Computed values

With r²SCAN, we obtain for Ca2AgGaN (P21/m) a unscreened plasma energy of free electrons of 3.29 eV, a least unscreened plasma energy over polarisations of 2.23 eV, a lowest plasmon of 10.75 eV, a plasmonic quality −ε1/ε2 at 633 nm of 0.28 and a sunlight absorbed by an opaque piece of 47 %.
Calculations on TlSn(SO4)2 (R-3) with r²SCAN yield a theoretical band gap of 0.62 eV.
Calculations on C12H20ClN5 (P-1) with r2SCAN+rVV10 yield a mean Bader basin volume (C) of 7.6 Å³, a mean Bader basin volume (H) of 6.6 Å³, a mean Bader basin volume (N) of 13.5 Å³ and a mean Bader basin volume (Cl) of 27.5 Å³.
Calculations on the TaRu/H-terminated diamond(100) metal-semiconductor junction with r2SCAN with HSE06 band edges (remark: this method failed its lab check) yield an electron barrier of 3.57 eV and a hole barrier of 1.73 eV.
With r²SCAN, we obtain for La5Rh2Sb (I4/mcm) a states at the Fermi level of 0.72 per eV per atom.
With PBEsol, we obtain for a silicon substitutional on gallium in ordered In0.4Ga0.4Al0.2Sb (I-4m2) (on 1 of 6 sublattice sites) (remark: doubtful) a substitution energy of 1.20 eV.
Calculations on KAg2PS4 (I-42m) (on the r2SCAN structure) with G0W0 from r2SCAN, plus r2SCAN's shift by spin-orbit coupling yield a theoretical band gap of 2.48 eV. In the lab, it shows a band gap of 2.92 eV (powder, optical absorption edge).
With r²SCAN, we obtain for Ir3PdSn4 (P2/m) a theoretical band gap with spin-orbit coupling of 0.00 eV.
Calculations on the HfVGe(001) surface (I4/mmm) with r²SCAN yield a surface energy of 2.03 J/m².
Calculations on larnite (Ca2SiO4) (temperature: 300 K) with r²SCAN yield a lattice thermal conductivity (a) of 2.6 W/(m K), a lattice thermal conductivity (b) of 3.4 W/(m K) and a lattice thermal conductivity (c) of 2.6 W/(m K).
With r2SCAN+rVV10 with HSE06 band edges, we obtain for cubic BaO(100) on tetragonal BaO2(001) a valence offset (film less substrate) of 0.865 eV and a conduction offset (film less substrate) of 0.235 eV.
With r²SCAN, we obtain for the CaCdSi2P4(101) surface (I-4) (remark: perhaps lowered by a distortion) a surface energy of 0.79 J/m².
Calculations on Al2Se3 (P3m1) (at 300 K) with r2SCAN+rVV10 yield a median free path (heat carriers) of 35 nm, a median speed (heat carriers) of 2.6 km/s and a median lifetime (heat carriers) of 12 ps.
With r²SCAN, we obtain for CaHg(SO4)2 (P-3m1) an energy above hull of 81 meV/atom, a cohesive energy of 4.28 eV/atom, a density of 4.26 g/cm³ and a formation energy with spin-orbit coupling of -1.677 eV/atom.
With LAK, we obtain for Li2In2SiS6 (Cc) an energy of formation of -1.09 eV per atom.
Calculations on Bi2CuO3(SO4) (C2/c) with r2SCAN+U yield an energy of formation of -1.45 eV per atom.